We ran r2SCAN on Sr2AgAu4Ge3 (P-4m2) and found that its single-crystal elastic constant C11 is 117 GPa, its single-crystal elastic constant C12 is 44.3 GPa, its single-crystal elastic constant C13 is 73.0 GPa, its single-crystal elastic constant C33 is 113 GPa, its single-crystal elastic constant C44 is 18.3 GPa and its single-crystal elastic constant C66 is 13.8 GPa.
When SrCaZn4 (F-43m) is calculated with r2SCAN, the formation enthalpy is -0.2 eV per atom.
When the 193Ir Mössbauer spectrum of NiIrSi2 (Pmm2) is calculated with r2SCAN, the Ir isomer shift relative to Ir metal is -0.23 mm/s.
We ran PBEsol on HfSn2GeO8 (Immm) and found that its wavenumber of the lowest-lying optical phonon at the Brillouin zone centre (negative if imaginary) is 62.88 cm⁻¹, its average high-frequency dielectric constant is 4.732, its isotropic average of the lattice thermal conductivity tensor at 300 K is 13.05 W m⁻¹ K⁻¹, its average κ_L at 300 K (isotopically pure) is 13.26 W m⁻¹ K⁻¹ and its n_∞ (orientational average) is 2.175.
We ran LDA on pseudo-hollandite TlCr5Se8 and found that its theoretical E_g is 0.1 eV.
When tetragonal MnF2 (101) with a monoclinic Ir4Si5 (001) overlayer is calculated with r2SCAN+rVV10, the shortest interatomic distance across the interface is 1.70 Å and the interfacial dipole energy is -0.07 eV.
When O on F's site in alpha-YSF (P4/nmm) is calculated with r2SCAN with HSE06 band edges, the unpaired electron number in the q = +1 state is 0.00, the unpaired electron number in the q = 0 state is 1 and the unpaired electron number in the q = -1 state is 0.00.
When MnP-type nickel germanide ((010) in-plane biaxial strain of +1.6%, no out-of-plane cell relaxation) is calculated with r2SCAN, the wavenumber of the lowest-lying optical phonon at the Brillouin zone centre (negative if imaginary) is 102.2 cm⁻¹.
We ran r2SCAN + SOC on holes in BaSr2Sc2O6 (I4/mmm) and found that its 300 K Seebeck coefficient when doped to 1e+18 carriers per cubic centimeter is 592 μV K⁻¹, its 300 K Seebeck coefficient when doped to 1e+19 carriers per cubic centimeter is 394 μV K⁻¹, its 300 K Seebeck coefficient when doped to 1e+20 carriers per cubic centimeter is 204 μV K⁻¹ and its 300 K Seebeck coefficient when doped to 1e+21 carriers per cubic centimeter is 73 μV K⁻¹.
We ran PBEsol + SOC on BaSr2Al2Sn2 (Immm) and found that its phonon energy at 50% accumulation of the 77 K electrical resistivity is 12 meV.
In experiments on SiS2 (bulk chain structure of edge-sharing tetrahedra, Ibam), the highest zone-centre phonon is 630 cm⁻¹ (Raman). When HP1-silicon disulfide is calculated with rVV10 (remark: without LO-TO splitting), the ω_max(Γ) is 569 cm⁻¹.
When NpO2(IO3) (Pna21) is calculated with r2SCAN, the formation enthalpy is -1.8 eV per atom.